Simulation summary

formula; space group; case; expt.; method; remark; result
a-IGO (Ga:In = 62:38); -; -; -; r²SCAN+rVV10; a learned potential made the glass; "electronic dielectric constant 3.92; static dielectric constant 14.0"
AgAlTe2 (silver aluminum telluride); I-42d; substitutional bismuth on the aluminum site, on 1 of 8 sublattice sites; undoped AgAlTe2 (chalcopyrite, I-42d): band gap 2.2 eV; HISS; -; "calculated widest gap near the Fermi level 2.035 eV; calculated gap between filled and empty levels 2.035 eV"
Ni₃La₂Si; P6₃/mmc, no. 194; -; -; r²SCAN; -; "states at the Fermi level per eV per atom of its element (La 5d) 0.44; states at the Fermi level per eV per atom of its element (La 4f) 0.050; states at the Fermi level per eV per atom of its element (Ni 3d) 0.69; states at the Fermi level per eV per atom of its element (Si 3p) 0.35"
La₃CaH₈; Pm-3m, no. 221; -; -; r²SCAN; -; "density 4.38 g/cm³; energy above competing phases 18 meV/atom; cohesive energy 3.42 eV/atom; states at Fermi level 0.29 per eV per atom"
AlMnGe₂; Cmcm, no. 63; double counting: fixed, bands: pbesol, kelvin: 600; -; PBEsol+DMFT at 600 K with a fixed double counting; -; magnetic ions' share of the states at the poorer edge of the gap by DMFT, taken as 0 if there is no gap or a wide band sets it 0.00 %
AlIn₇As₈; F-43m, no. 216; oxygen incorporated on the arsenic sublattice (OAs), on the 16e position, fractional coordinates 0.88, 0.88, 0.88; -; r²SCAN+rVV10 with HSE06 band edges; further charges may be stable; "transition level above valence band (+1/0) 0.69 eV; transition level below conduction band (+1/0) 0.00 eV"
Ba₂Ge₅Si₃O₁₈; P-6, no. 174; electron carriers; -; HSE06 + spin-orbit coupling; -; "highest power factor over relaxation time (300 K) 2.8 ×10¹⁰ W/(m K² s); highest power factor over relaxation time (600 K) 7.6 ×10¹⁰ W/(m K² s); highest power factor over relaxation time (900 K) 13 ×10¹⁰ W/(m K² s)"
PdO₂; Pnnm, no. 58; -; -; r²SCAN + spin-orbit coupling; The undoped crystal's own electrons and holes change the coefficient by 10 μV/K or more up to 10²⁰ per cm³ at 600 K and up to 10²¹ at 900 K, and the second set's often at heavier doping and lower temperature too. Those values, of which some even have their sign reversed, hang on the gap, and on giving electrons and holes the same relaxation time. r2SCAN usually makes a gap too narrow. HSE06 gives these bands a gap of 1.41 eV; "undoped carriers of each sign (300 K) 4e+16 per cm³; undoped carriers of each sign (600 K) 1.1e+19 per cm³; undoped carriers of each sign (900 K) 9.5e+19 per cm³"
Ce2BiCuS5; Pnma; -; -; r²SCAN; -; "electron mass (along b) 7.0 m_e; electron mass (along c) 12 m_e; electron mass (along a) 15 m_e"
Ti2O2Te; P42/nmc; -; -; Meep, on r²SCAN+U with the gap of HSE06; -; "wire-grid extinction ratio at 365 nm 7.9 dB; wire-grid transmittance at 365 nm 80 %"
Ru₅NiCo₂; I4/mmm, no. 139; -; -; r²SCAN; -; "lattice constant a 3.713 Å; lattice constant c 14.53 Å; density 11.30 g/cm³; mean distance to the nearest neighbour 2.557 Å"
Fe₃CrSb₄; P-3m1, no. 164; -; -; r²SCAN; -; "shear modulus 48.0 GPa; Young's modulus 119 GPa; Poisson ratio 0.24; density 7.65 g/cm³; hydrostatic bulk modulus 76.9 GPa; universal anisotropy index 0.50"
delta-TaN; Fm-3m; -; -; G0W0@HSE06 with spin-orbit coupling; -; margin of the class by G0W0 0.54 eV
RuMgLa; Cmce, no. 64; -; -; r²SCAN; -; energy of formation -0.24 eV per atom
Na3NdSc2Te6; C2/m; Na on Nd's site; -; r²SCAN+rVV10 with HSE06 band edges; further charges may be stable; "unpaired electrons outside 4f shells (charge -1) 1; unpaired electrons outside 4f shells (charge -2) 0.00"
PbI₂; Ibam, no. 72; -; PbI2 (P-3m1): band gap 2.3 eV; HSE06+D3; -; calculated band gap 2.35 eV
Sc5PdAl4; P4/mmm; on the lattice of Sc5PdGa4; -; AM05; doubtful; density of states within about 0.2 eV of the Fermi level 0.399 states/eV per atom
D019 PtCo₃; -; double counting: fixed, kelvin: 600; -; PBEsol+DMFT at 600 K with a fixed double counting; -; "magnetic ions' share of the states at the poorer edge of the gap by DMFT, taken as 0 if there is no gap or a wide band sets it 0.00 %; mean lasting moment of the Co atoms by DMFT 1.00 μB"
Bi₂YNa₂Cs; Pbcm, no. 57; -; -; PET-MAD, harmonic, on a structure that the potential relaxed and DFT didn't; -; "lowest optical phonon at Γ (negative if imaginary) by a learned potential 21 cm⁻¹; highest phonon at Γ without the LO shift by a learned potential 193 cm⁻¹; lowest phonon among the waves that double the cell (negative if imaginary) by a learned potential 11 cm⁻¹; most imaginary phonon (negative, or 0 if there is none) by a learned potential 0 cm⁻¹; top of the phonon spectrum by a learned potential 193 cm⁻¹; mean phonon frequency by a learned potential 97 cm⁻¹"
Hg₇P₆Br₄; P2₁/c, no. 14; -; -; r²SCAN; -; volume 25.9 Å³ per atom
Ru₃W₄; R3m, no. 160; -; -; PBEsol; -; lowest optical phonon at the zone centre (negative if imaginary) 73.54 cm⁻¹
AlAuY; Pnma, no. 62; -; -; r²SCAN; -; "states at the Fermi level per eV per atom of its element (Y 4d) 0.79; states at the Fermi level per eV per atom of its element (Au 5d) 0.083; states at the Fermi level per eV per atom of its element (Al 3p) 0.43"
TaAlPb₂O₆; Fm-3m, no. 225; -; -; SevenNet-0 (machine-learned potential); -; "longitudinal speed of sound in a polycrystal 5.432 km/s; transverse speed of sound in a polycrystal 2.909 km/s; elastic Debye temperature 417.7 K"
AuCaSrBa₂; P4/mmm, no. 123; -; -; r²SCAN; -; "nearest neighbours (Ca–Au) 2.98 Å; nearest neighbours (Ba–Au) 3.23 Å; nearest neighbours (Ba–Sr) 4.40 Å"
amorphous Sn63Ga27W10 oxide; -; -; -; r²SCAN+rVV10; "a learned potential made the glass; this method failed its lab check; its conductivities tend to be low"; "Allen-Feldman thermal conductivity at 300 K 0.772 W/(m K); thermal diffusivity at 300 K 0.319 mm²/s"
AgF2; Cmce; -; AgF2 (Pbca): Néel temperature 163 K (from the magnetic susceptibility, on traces in a powder of AgCoF₅); r²SCAN+rVV10; -; "Neel temperature 132 K; mean field temperature 258 K; Curie Weiss temperature -284 K; magnon bandwidth 195 meV; fastest magnon speed 66 km/s; slowest magnon speed 12 km/s"
PtPd₁₄V; P4/mmm, no. 123; -; -; r²SCAN; -; energy of formation -0.10 eV per atom
FeN2F2; C2/m; -; -; r²SCAN+rVV10 and HSE06; -; highest polar longitudinal frequency 455 cm-1
Si₄GeSn₃; P-43m, no. 215; -; -; PET-OMat-S (machine-learned potential); -; "Vickers hardness (empirical estimate) 5.646 GPa; longitudinal speed of sound in a polycrystal 4.989 km/s; transverse speed of sound in a polycrystal 2.964 km/s; elastic Debye temperature 328.2 K"
ZnPt₂NiSc₄; R-3m, no. 166; -; -; r²SCAN; -; "unscreened plasma energy of free electrons 4.93 eV; least unscreened plasma energy over polarisations 4.74 eV; lowest plasmon 13.01 eV; plasmonic quality −ε1/ε2 at 633 nm 0.32; sunlight absorbed by an opaque piece 41 %; daylight through a 10 nm film 52 %"
Zn₄Zr₃; I4/mmm, no. 139; -; -; r²SCAN; -; "nearest neighbours (Zn–Zn) 2.62 Å; nearest neighbours (Zr–Zn) 2.92 Å"
AlCo₄Mn₃; I4/mmm, no. 139; -; -; r²SCAN; -; volume 11.4 Å³ per atom